Calculated properties

We ran hybrid DFT (HSE06) on FeSeS [P21/c] and found that its computed least direct gap is 2.37 eV and its computed band gap with spin-orbit coupling is 1.85 eV. In experiments on C12H20N6O2 (P-1), the volume is 8.45 Å³/atom (101 K, diffraction). We ran r2SCAN+rVV10 on C12H20N6O2 [P-1] and found that its volume is 8.1 Å³ per atom. We ran HSE03 on a neutral Ag-on-La antisite (next to 4 Ag, 1 Al and 9 La) in La4AgAl [P4/mmm] (24-atom cell) and found that its density of states within about 0.4 eV of the Fermi level is 0.885 states/eV per atom. We ran hybrid DFT (HSE06) on KRbFrH3 [C2/m] and found that its computed band gap is 3.31 eV. We ran DFT (r2SCAN) on Mn2YBC [Cm] and found that its volume is 12.3 Å³ per atom. We ran DFT (r2SCAN) on La2O2Te [P63/mmc] (600 K) and found that its lattice thermal conductivity (a) is 3.5 W/(m K), its lattice thermal conductivity (b) is 3.5 W/(m K) and its lattice thermal conductivity (c) is 3.6 W/(m K). When In2S5 [C2/c] is calculated with r2SCAN+rVV10, the mean electron effective mass is 0.41 electron masses. We ran DFT (r2SCAN) on K4Al3Si3O12 [P-43n] (at 600 K) and found that its median free path (heat carriers) is 7.8 nm, its median speed (heat carriers) is 3.3 km/s and its median lifetime (heat carriers) is 2.0 ps. We ran r2SCAN+rVV10 on F-43m ZnTe(110) on Pnnm RuSb2(010) and found that its work of separation is 0.988 J/m², its shortest distance across is 2.62 Å and its interface dipole is 0.00578 eV. We ran DFT (r2SCAN) on Mn2CuB2 [Cmmm] and found that its largest atomic moment is 2.96 μB, its magnetisation is 0.00 T, its size of the spin polarisation at Fermi level is 0.00 % and its lead of parallel spins over the best other order is -90 meV per magnetic atom. We ran DFT (r2SCAN) on ordered Nb2W2.5Mo0.5 [P4/mmm] and found that its lattice constant a is 3.213 Å, its lattice constant c is 16.11 Å, its density is 13.85 g/cm³, its mean distance to the nearest neighbour is 2.776 Å, its shortest distance from W to its first shell of neighbours is 2.752 Å and its longest distance from W to its first shell of neighbours is 3.248 Å. We ran DFT (r2SCAN) on Rh5CoMg2B2 [P4/mbm] and found that its resistivity times mean free path along worst axis is 31.3 ×10⁻¹⁶ Ω m² and its spin polarisation of current is 7 %. We ran DFT (r2SCAN) on AlGa2Ca8 [Immm] and found that its field gradient Vzz (Ga) is 3.41 ×10²¹ V/m², its field gradient's asymmetry (Ga) is 0.98, its quadrupole coupling size (Ga) is 14.1 MHz, its highest NQR line (Ga) is 8.09 MHz, its field gradient Vzz (Al) is -0.50 ×10²¹ V/m² and its field gradient's asymmetry (Al) is 0.58. We ran r2SCAN+rVV10 on HgN2F2 [C2/m] and found that its hole mass (along b) is 1.6 m_e and its hole mass (along a) is 3.2 m_e. We ran rVV10 on MoNa2Br6 [R-3] (-4.5% axial strain in the [11-20] direction) and found that its lowest optical phonon at the zone centre (negative if imaginary) is 31.56 cm⁻¹. When Hf3ZrC4 [Pm-3m] is calculated with DFT-PBEsol, the longitudinal speed of sound in a polycrystal is 6.639 km/s, the transverse speed of sound in a polycrystal is 4.060 km/s and the elastic Debye temperature is 577.6 K. When Ga3Rh2Y [Cmcm] is calculated with DFT (r2SCAN), the electrons per atom (filled shells, Y 4d) is 1.9, the band centre from the Fermi level (filled shells, Y 4d) is -2.53 eV, the electrons per atom (filled shells, Rh 4d) is 8.4, the band centre from the Fermi level (filled shells, Rh 4d) is -2.85 eV, the electrons per atom (filled shells, Ga 4s) is 1.1 and the band centre from the Fermi level (filled shells, Ga 4s) is -7.14 eV. We ran r2SCAN+U on CrTmTeO6 [P-31c] and found that its electrons per atom (filled shells, Te 5p) is 1.2, its band centre from the valence band top (filled shells, Te 5p) is -6.20 eV, its electrons per atom (filled shells, O 2p) is 5.0 and its band centre from the valence band top (filled shells, O 2p) is -3.28 eV. When SrPd2 (Fd-3m) is measured, the density is 8.474 g/cm³ (Cu2Mg type (C15)). When cubic Laves phase SrPd2 [Fd-3m] is calculated with DFT (r2SCAN), the shear modulus is 34.8 GPa, the Young's modulus is 92.6 GPa, the Poisson ratio is 0.33, the density is 8.23 g/cm³, the hydrostatic bulk modulus is 91.0 GPa and the universal anisotropy index is 0.33. When Au4BC [P4/mmm] is calculated with DFT (r2SCAN), the lowest optical phonon at the zone centre (negative if imaginary) is -216.7 cm⁻¹. We ran DFT-PBEsol on In3Au4La [P4/mmm] and found that its volume is 23.0 Å³ per atom. We ran r2SCAN+U shifted to the HSE06 gap on CsCeCrO4 [Imma] and found that its computed onset above band gap is 0.27 eV, its onset of direct absorption at 10 per μm is 3.35 eV, its direct absorption at 589 nm is 0.00 per μm and its efficiency of an ideal solar cell 0.5 μm thick by direct absorption is 9.8 %. When AgCsTe [Cmcm] is calculated with HSEsol, the volume is 41.3 Å³ per atom. When the (10-11) face of CrTiAs [P-62m] is calculated with DFT (r2SCAN), the surface energy is 1.57 J/m². We ran hybrid DFT (HSE06) on interstitial hydrogen in a-O0.6667Si0.3333 (remark: this method missed its lab check; a learned potential made the glass; HSE06 spreads holes too much in silica) and found that its standard deviation over sites of the vertical level above valence band (charge -1 to 0) is 0.16 eV. We ran DFT (r2SCAN) on La5PdGe2 [Pbam] and found that its formation energy is -0.77 eV per atom. We ran r2SCAN+U on FeMn2O4 [C2/m] and found that its states at the Fermi level is 0.30 per eV per atom. Experiment gives AlCo (ξ) a formation enthalpy of -110 kJ/mol. When AlCo [P3m1] is calculated with DFT-PBEsol, the formation energy is -0.12 eV per atom. When Na6Ge2S7 [C2/c] is calculated with DFT (r2SCAN), the mean electron effective mass is 0.50 electron masses. When Hf2MnK2Se6 [C2/m] is calculated with r2SCAN+rVV10, the sizes of spin moments (with spin-orbit coupling, Mn) is 4.42 μB. When LuFe4Ge2 [P42/mnm] is calculated with DFT (r2SCAN), the volume is 14.8 Å³ per atom. When Fe7P4 [P-6m2] is calculated with DFT (r2SCAN), the resistivity times mean free path along worst axis is 79.1 ×10⁻¹⁶ Ω m².